* ordered Mg0.5Zn0.5O (P3m1, no. 156): GGA-PBEsol a 3.266 Å, unit-cell edge length c 5.125 Å, mass density 4.269 g cm⁻³, mean NN distance 1.972 Å, shortest Mg nearest-neighbour distance 1.964 Å, distance from magnesium to the furthest atom in its first coordination sphere 1.989 Å
* O3-NaScO2, under 4 GPa: GGA-PBEsol a 3.115 Å, unit-cell edge length c 15.92 Å, mass density 3.722 g cm⁻³, mean NN distance 2.174 Å, shortest Na nearest-neighbour distance 2.378 Å, distance from sodium to the furthest atom in its first coordination sphere 2.378 Å [measured: NaScO2 (R-3m) at ambient pressure: a = 3.166, c = 16.27 Å (diffraction)]
* wurtzite InSb: GGA-PBEsol a 4.599 Å, unit-cell edge length c 7.566 Å, mass density 5.670 g cm⁻³, mean NN distance 2.821 Å [measured: InSb (F-43m): density = 5.775 g/cm³ (298 K); InSb (P63mc): a = 4.571, c = 7.522 Å (nanostructure, X-ray diffraction)]
* Ge1 Se2 (Fdd2, no. 43): GGA-PBE a 11.74 Å, cell length b 24.15 Å, unit-cell edge length c 8.577 Å, mass density 3.778 g cm⁻³, mean NN distance 2.396 Å, shortest Ge nearest-neighbour distance 2.395 Å [measured: Ge1 Se2 (layered, α-GeS2 type, P21/c): density = 4.39 g/cm³]
* B2 IrAl: GGA-PBEsol a 2.989 Å, mass density 13.63 g cm⁻³, mean NN distance 2.589 Å, shortest Al nearest-neighbour distance 2.589 Å, distance from aluminum to the furthest atom in its first coordination sphere 2.589 Å [measured: a = 2.983 Å (powder), density = 13.709 g/cm³ (X-ray)]